Measured properties

| composition | unit-cell volume [Å³], measured |
|---|---|
| Ag2O3 (Fdd2, 40 atoms per cell, diffraction) | 494.6 |
| USO (P4/nmm, Z = 2, diffraction) | 98.86 |
| NbP (NbP type, room-temperature phase, I41md, Z = 4) | 125.8 |
| Co2NbAl (Fm-3m, 16 atoms per cell, 298 K) | 209.1 |
| Ba2GdSbO6 (Fm-3m, Z = 4, 300 K, synchrotron powder XRD) | 609.8 |
| Sn2Au (Pbca, Z = 8, diffraction) | 573.2 |
| Ba2GdSbO6 (Fm-3m, Z = 4, 295 K, powder X-ray Rietveld refinement) | 608.8 |
| K3YbV2O8 (P-3m1, 14 atoms per cell, 293 K, diffraction) | 224 |
| C11H7N (P21, Z = 2, 100 K, diffraction) | 387.4 |
| Mo5As4 (I4/m, 18 atoms per cell, powder, X-ray diffraction) | 302.3 |
| Cs3TbF6 (Fm-3m, Z = 4, diffraction) | 941.2 |
| Y3Ga3In2O12 (garnet, Ia-3d, 160 atoms per cell) | 1973 |